Simulation summary

crystal  symmetry  system  functional  remark  result  lab value
Sr3P14  P21/c  -  HSE06  -  calculated least direct gap 2.58 eV  -
ordered CrSeI0.5Br0.5  P3m1  -  HSE06  -  calculated least direct gap 1.93 eV  -
AcSmNa2Te4  P2/m  -  HSE06  4f levels left out  calculated least direct gap 2.04 eV; calculated band gap with spin-orbit coupling 1.74 eV; calculated least direct gap with spin-orbit coupling 1.76 eV  -
Hg2GeSiAs4  I-4  -  HSE06  -  calculated least direct gap 0.08 eV; calculated band gap with spin-orbit coupling 0.00 eV  -
chromium jarosite (KCr3S2O14H6)  -  -  HSE06  -  calculated least direct gap 4.50 eV  -
CeSrSiO5  C2/c  -  HSE06  -  calculated least direct gap 4.18 eV; calculated band gap with spin-orbit coupling 4.07 eV; calculated least direct gap with spin-orbit coupling 4.07 eV  -
La2AgScSe5  Cmc21  -  HSE06  -  calculated least direct gap 0.91 eV; calculated band gap with spin-orbit coupling 0.74 eV  -
PdCuLi2F6  P1  -  HSE06  -  calculated least direct gap 3.98 eV  -
Mo4GaLi2Rb3O16  I-42d  -  HSE06  -  calculated least direct gap 5.64 eV; calculated band gap with spin-orbit coupling 5.63 eV  -
CsCl-type CsI  Pm-3m  -  HSE06+D3  -  calculated least direct gap 5.14 eV  band gap = 6.3 eV (B2 (CsCl-type))
TiSe2O6  Pa-3  -  HSE06  -  calculated least direct gap 4.34 eV  -
SrRh2O4  Pmmn  -  HSE06  -  calculated least direct gap 3.21 eV; calculated band gap with spin-orbit coupling 3.19 eV  -
orthorhombic germanium(II) selenide  -  r2SCAN+rVV10 optimized structure  HSE06 with spin-orbit coupling  -  calculated least direct gap 1.33 eV  smallest direct gap = 1.15 eV (single crystal, room-temperature absorption)
AlScCO  P63mc  -  HSE06  -  calculated least direct gap 3.49 eV  -
PuRb2Si3O9  P63/m  -  HSE06  -  calculated least direct gap 3.52 eV  -
ZrSc2Li2Se6  C2/m  -  HSE06  -  calculated least direct gap 2.35 eV; calculated band gap with spin-orbit coupling 1.46 eV; calculated least direct gap with spin-orbit coupling 2.32 eV  -
Y3O4Cl  Cmcm  -  HSE06  -  calculated least direct gap 5.70 eV; calculated band gap with spin-orbit coupling 5.70 eV  -
MoV2O8  Cmm2  -  HSE06  -  calculated least direct gap 2.62 eV; calculated band gap with spin-orbit coupling 2.12 eV  -
FeCaSi4O10  P4/ncc  -  HSE06  -  calculated least direct gap 4.57 eV  -
LiCrGeO4  Imma  -  HSE06  -  calculated least direct gap 4.97 eV  -
ScTiB2O6  P21/c  -  HSE06  -  calculated least direct gap 3.12 eV; density 3.60 g/cm³; energy above competing phases -10 meV/atom  -
ordered Ga0.2Al0.8As  I-4  -  HSE06  -  calculated least direct gap 2.54 eV; calculated band gap with spin-orbit coupling 1.98 eV; density 4.00 g/cm³; energy above competing phases 2 meV/atom  -
NbK2CsO4  I-42m  -  HSE06  -  calculated least direct gap 5.45 eV; calculated band gap with spin-orbit coupling 5.43 eV  -
NaKCsSb  P-3m1  -  HSEsol  -  calculated least direct gap 1.02 eV; calculated band gap with spin-orbit coupling 0.84 eV; density 3.27 g/cm³; energy above competing phases 0 meV/atom  -
C24H26N2O18  P-1  -  HSE06  -  calculated least direct gap 4.18 eV; calculated band gap with spin-orbit coupling 4.18 eV  -
alpha-cerium disulfide  -  -  HSE06  -  calculated least direct gap 1.68 eV  -
K2SiSeS2  C2/m  -  HSE06  -  calculated least direct gap 3.62 eV; calculated band gap with spin-orbit coupling 3.33 eV  -
Rb2MgSiTe4  I-42m  -  HSE06  -  calculated least direct gap 2.24 eV  -
Pb2CoNpO8  Cmmm  -  HSE06  -  calculated least direct gap 1.90 eV  -
SnLaBO5  P31  -  HSE06  -  calculated least direct gap 4.67 eV; calculated band gap with spin-orbit coupling 4.55 eV; density 5.67 g/cm³; energy above competing phases 137 meV/atom  -
Li2WSiN4  I-42m  -  r2SCAN+rVV10  -  calculated least direct gap 1.86 eV  -
bismuth chromite  R3m  -  HSE06  -  calculated least direct gap 3.37 eV; calculated band gap with spin-orbit coupling 3.00 eV  BiCrO3 (monoclinic distorted perovskite, C2/c): band gap = 1.4 eV (powder, soft X-ray emission and absorption)